Compound & Symmetry & System & expt. & Functional & Remark & Result \\
\hline
AuCa$_{4}$ & Fdd2 & - & - & r²SCAN & - & unscreened free-carrier plasma energy ħω_p 2.97 eV; minimum unscreened plasma energy over polarizations 2.81 eV; lowest volume plasmon energy E$_{p}$ 3.97 eV; energy width of the transparent range above the plasmon 0.00 eV; localised surface plasmon Q factor (−ε$_{1}$/ε$_{2}$) for 633 nm light 1.9; solar absorptance of an opaque sample 27 % \\
GeAsTe & Pnna & for T = 300 K & - & r²SCAN+rVV10 & - & 50% quantile of the κ$_{L}$-weighted phonon frequency distribution for a 100 nm grain size 36 1/cm; 90% quantile of the κ$_{L}$-weighted phonon frequency distribution for a 100 nm grain size 101 1/cm \\
cubic Laves phase YCo2 & Fd-3m & +0.8% biaxial strain in the (111) plane & unstrained YCo2 (Fd-3m): volume = 15.65 Å³/atom (diffraction) & PBEsol & - & V/N 15 Å^3/atom \\
chalcopyrite CuTlSe$_{2}$ & - & - & - & HSE06 & - & computed band gap with SOC 0.00 eV \\
N$_{2}$H$_{7}$VO$_{5}$P & P2$_{1}$ & - & - & r²SCAN+U+rVV10 & - & electron density-of-states effective mass 14 m_0; conduction band effective density of states N$_{c}$ at 300 K 1.3e+21 cm^-3; separation between the lowest conduction band and the next one of the same spin 0.00 eV; absolute energy difference between the majority- and minority-spin conduction band edges 0.72 eV; hole effective mass 29 m_0; effective hole mass for density of states calculations 14 m_0 \\
Cs2NaYSb2 & Ibam & at 300 K & - & r²SCAN+rVV10 & - & 100 × F$_{cubic}$/F$_{harmonic}$ at classical thermal displacements 23; percentage contribution of four-phonon processes to the scattering of heat-carrying phonons 12; percentage contribution of tunneling to thermal conductivity 6 \\
BeZn$_{3}$S$_{4}$ & I$\bar{4}$2m & electrons & - & r²SCAN with spin–orbit coupling & - & S at carrier concentration 1e+18 cm⁻³ and T = 600 K -409 μV/K; S at carrier concentration 1e+19 cm⁻³ and T = 600 K -220 μV/K; S at carrier concentration 1e+20 cm⁻³ and T = 600 K -103 μV/K \\
B$_{5}$P$_{2}$AsBi$_{2}$ & C2 & at a pressure of 5 GPa & - & r²SCAN & - & maximum distance from Bi to its first-shell neighbors 2.322 Å; relative volume change -3.675 % \\
Bi$_{2}$GaBa & I4/mmm & - & - & r²SCAN+rVV10 & - & ρ$_{calc}$ 7.93 g/cm^3; decomposition energy (negative if stable) 78 meV atom⁻¹; cohesion energy 3.15 eV atom⁻¹; DOS(E$_{F}$) 0.31 per eV per atom \\
scheelite WSrO$_{4}$ & I4$_{1}$/a & -1.5% [110] uniaxial strain & - & HISS & - & computed direct band gap 6.839 eV \\
CuPt-ordered InAs$_{0.5}$P$_{0.5}$ & - & - & - & r²SCAN & - & VBM shift per unit temperature at 300 K excluding lattice expansion 0.15 meV/K; zero-point shift ΔE$_{VBM}$ without lattice expansion 20 meV; fixed-lattice ΔE$_{VBM}$(300 K) 54 meV \\
CoHf$_{2}$B$_{2}$ & P4/mbm & - & - & r²SCAN & - & absorption cross section per unit volume of a small sphere in water from 400 to 700 nm 11 μm²/μm³; absorption cross section per unit volume of a small sphere in water from 700 to 1350 nm 6.1 μm²/μm³ \\
orthorhombic LiAlSe2 & Pna2_1 & at 600 K & - & r²SCAN & - & lattice thermal conductivity (k$_{L}$) 4.1 W/mK; lattice thermal conductivity κ$_{l}$ in the absence of isotopic disorder 4.2 W/mK; polycrystalline lattice thermal conductivity (100 nm grain size) 2.4 W/mK; lattice thermal diffusivity (D$_{lat}$) 2.4 mm²/s; heat capacity at constant volume (C$_{v}$) 1.72 MJ/(m³ K); heat-capacity-weighted relative anharmonic linewidth (% of phonon frequency) 4.4 \\
Fe$_{3}$VZr$_{2}$ & R$\bar{3}$m & - & - & r²SCAN & - & normalized volume derivative of the magnetic moment, (V/M)(dM/dV) 1.79; modulus of hydrostatic compression 121 GPa \\
Ga$_{2}$ZnGeN$_{4}$ & I$\bar{4}$2m & - & Ga2ZnGeN4 (alloy, P63mc): band gap = 3.02 eV & GW (G₀W₀@r²SCAN) & - & computed band gap 3.2 eV \\
CuAg$_{2}$AsO$_{4}$ & P1 & N dopant on an O site (N$_{\mathrm{O}}$), Wyckoff site 1a, x = 0.09, y = 0.26, z = 0.26 & - & HSE06 & - & ε(0/−1) − E$_{v}$ 0.82 eV; E$_{c}$ − ε(0/−1) 0.28 eV \\
Ba4PtAg2 & C2/m & - & - & r²SCAN & - & C44 14.5 GPa; C55 12.2 GPa; C66 12.5 GPa; C15 -1.7 GPa; C25 0.8 GPa; C35 -1.3 GPa \\
Al$_{5}$N$_{2}$PAs$_{2}$ & R3m & - & - & MS2 & doubtful: it includes the strain energy of another functional's geometry & E$_{form}$ -0.6 eV atom⁻¹ \\
MgOCl & C2/m & - & - & HSE06+D3 & - & wavenumber of the lowest-lying optical phonon at the Brillouin zone centre (negative if imaginary) -173.4 1/cm \\
TmMg (100) [Pm$\bar{3}$m]/Zn$_{3}$P$_{2}$ (001) [P4$_{2}$/nmc] & - & - & - & r²SCAN+rVV10 & this method failed a lab check: work of separation & interfacial work of separation 2.88 J/m^2 \\
Cs8HBr4Cl3 & R-3m & - & - & r²SCAN+rVV10 & - & E above hull 45 meV atom⁻¹; cohesion energy 3.05 eV atom⁻¹; ρ$_{calc}$ 3.58 g/cm^3 \\
Sr$_{2}$GeO$_{4}$ & Ama2 & - & - & r²SCAN & - & E above hull 58 meV atom⁻¹; cohesion energy 5.38 eV atom⁻¹; ρ$_{calc}$ 4.77 g/cm^3 \\
NiPt$_{2}$Pd$_{2}$Fe$_{3}$ & P4/nmm & 2/2 superlattice & - & r²SCAN & - & net spin moment 1.5 μB/atom \\
Zr$_{3}$Te$_{4}$ & P6$_{3}$/m & - & - & r²SCAN+rVV10 & - & V/N 30 Å^3/atom \\
SnAu$_{4}$BaSb$_{2}$ & P4/mmm & - & - & r²SCAN+rVV10 & - & reflectance dip wavelength 720 nm; reflectivity at the dip wavelength 57 % \\
Ti$_{5}$Se$_{4}$ (100) [I4/m]/Bi$_{2}$O$_{2}$Te (103) [I4/mmm] & - & - & - & r²SCAN+rVV10 & - & shortest distance across the interface 1.80 Å \\
NpBaRb$_{2}$Se$_{4}$ & P2/m & - & - & r²SCAN+rVV10 & - & net spin moment 0.4 μB/atom \\
Ag$_{2}$KSbS$_{4}$ & I$\bar{4}$2m & - & - & r²SCAN and r²SCAN+rVV10 & - & largest linear electro-optic coefficient 6.22 pm/V; largest product of the cubed refractive index and the Pockels coefficient 90.3 pm/V; max. EO figure of merit n³r/ε$_{r}$ (ε$_{r}$ parallel to the field) 9.22 pm/V \\
InGaN (18.75% In)/GaN, (10$\bar{1}$0) orientation, at the in-plane lattice constant of In$_{0.375}$Al$_{0.625}$N & - & - & - & HSE06 with spin–orbit coupling & this method failed a lab check: barrier for holes & valence band lineup (first layer measured from the second layer) 0.049 eV \\
SrSiF6 & R-3m & - & - & r²SCAN & - & Pugh's ratio B/G 2.24; v$_{l}$ 5.27 km s⁻¹; transverse wave speed c$_{T}$ 2.79 km s⁻¹; average elastic wave velocity v$_{m}$ 3.11 km s⁻¹; Debye temperature (Θ$_{D}$) 409 K; κ$_{min}$ 1.2 W/mK \\
Cd$_{2}$Ge$_{3}$O$_{8}$ & C2/m & - & - & MACE-MPA-0 (machine-learned potential) & - & B$_{0}$ 137 GPa \\
LaCrO3 & R-3c & at 300 K & LaCrO3 (perovskite, Pnma): thermal conductivity = 0.04 W/(cm K), or 4 W/(m K) & r²SCAN+U & - & lattice thermal conductivity (k$_{L}$) 3.8 W/mK; lattice thermal conductivity κ$_{l}$ in the absence of isotopic disorder 3.8 W/mK; polycrystalline lattice thermal conductivity (100 nm grain size) 3.4 W/mK; lattice thermal diffusivity (D$_{lat}$) 1.4 mm²/s; heat capacity at constant volume (C$_{v}$) 2.77 MJ/(m³ K); heat-capacity-weighted relative anharmonic linewidth (% of phonon frequency) 2.7 \\